Calculated properties

r²SCAN predicts that Zn$_{11}$Pr$_3$ (Immm) (remark: 4f levels left out) has a theoretical electronic band gap of 0.00 eV.
DSH predicts that NaZn2AlS4 (I-42m) has a theoretical electronic band gap of 4.47 eV.
HSE predicts that ordered Ti$_3$Mo$_{0.5}$W$_{0.5}$Co$_2$ (I4/mmm) has a theoretical electronic band gap of 0.00 eV.
HSE predicts that ZrNp$_3$Tl$_3$S$_8$ (R$\bar{3}$m) has a theoretical electronic band gap of 0.88 eV.
HSE06 with spin-orbit coupling gives omeiite (OsAs$_2$) (Pnnm) (based on the r2SCAN crystal structure) a theoretical electronic band gap of 1.21 eV. In the lab, OsAs2 (Pnnm) shows an optical gap of 0.9 eV (at 300 K, by optical reflection, on a polycrystal).
HSE gives BaAg2SnSe2S2 (C2) a theoretical electronic band gap of 1.13 eV.
r²SCAN gives MoNpBi$_2$O$_8$ (Cmmm) a theoretical electronic band gap of 0.41 eV.
r²SCAN+rVV10 predicts that ZrSbAs (Pnnm) has a theoretical electronic band gap of 0.00 eV.
HSE predicts that Bi$_2$Pb$_3$Po$_2$S$_4$ (R$\bar{3}$m) (remark: without spin-orbit coupling) has a theoretical electronic band gap of 0.66 eV.
TASK gives ordered Ga$_{0.5}$Al$_{0.5}$BAs$_2$ (Ima2) a theoretical electronic band gap of 0.99 eV.
HSE predicts that marcasite-type FeP2 (Pnnm) has a theoretical electronic band gap of 1.57 eV. Experiment gives it a band gap of 0.37 eV.
HSE gives Sb$_2$Si$_2$Te$_5$ (P$\bar{3}$m1) a theoretical electronic band gap of 0.30 eV. When Sb2Si2Te5 (amorphous) is measured, the band gap is 0.89 eV.
r²SCAN predicts that PdCu$_2$Te$_2$Se (C2/m) has a theoretical electronic band gap of 0.00 eV.
HSE predicts that GaNiTi (P$\bar{6}$2m) (under biaxial strain of -0.5% in the (10$\bar{1}$0) plane) has a theoretical electronic band gap of 0.00 eV.
DD-RSH-CAM with spin-orbit coupling gives BeSi$_3$As$_2$ (I$\bar{4}$m2) a theoretical electronic band gap of 1.03 eV.
DFT-LDA gives Sn2CdO3 (Pmn21) (on the lattice of Sn2MgO3) a theoretical electronic band gap of 0.47 eV.
HSE predicts that Ta$_7$BiO$_{19}$ (P$\bar{6}$c2) has a theoretical electronic band gap of 4.45 eV.
DD-r²SCANH gives LiNbO3-type ZnTiO3 (R3c) (+3.6% uniaxial strain along [0001]) a theoretical electronic band gap of 4.92 eV. Experimentally, unstrained ZnTiO3 (R-3) has a band gap of 3.1 eV.
HSE predicts that La2YCuTe5 (Cmc21) has a theoretical electronic band gap of 0.69 eV.
HSE12s gives LiMgCa (I4mm) a theoretical electronic band gap of 0.00 eV.
HSE gives C$_{16}$H$_{13}$Cl$_2$FN$_2$OS (P$\bar{1}$) a theoretical electronic band gap of 3.29 eV.
revM11 predicts that Cd2Sc3InO8 (R-3m) (-2.4% biaxial strain in the (0001) plane) has a theoretical electronic band gap of 9.67 eV.
HSE12s predicts that Au$_3$Mg$_4$Sb (I4/mmm) has a theoretical electronic band gap of 0.00 eV.
r²SCAN+U gives IrNiCs$_2$O$_6$ (P$\bar{3}$m1) a theoretical electronic band gap of 0.99 eV.
PBEsol+DMFT gives Mn3Rh (P-4m2) (+1.8% shear strain between [001] and [110]) a theoretical electronic band gap of 0.00 eV.
HSE predicts that MoSb2O4(TeO3)2 (C2/c) has a theoretical electronic band gap of 3.44 eV.
HSE gives lanthana (La$_2$O$_3$) (R$\bar{3}$c) a theoretical electronic band gap of 5.16 eV. Measurements on La2O3 (P-3m1) find a band gap of 5.5 eV.
HSE gives Hg$_4$SrF$_{10}$ (I4/m) a theoretical electronic band gap of 3.49 eV.
M05 predicts that Ba2PdSe (R-3m) has a theoretical electronic band gap of 1.69 eV.
HSE gives SnGeTe2 (Cc) a theoretical electronic band gap of 0.69 eV.
HSE gives AuGdTe$_2$ (P$\bar{4}$2$_1$m) a theoretical electronic band gap of 0.90 eV.
N12-SX predicts that NiCu$_3$ (Fm$\bar{3}$m) has a theoretical electronic band gap of 0.00 eV. Experimentally, Cu0.75Ni0.25 (alloy, Fm-3m) has a band gap of 0 eV (metallic, no gap).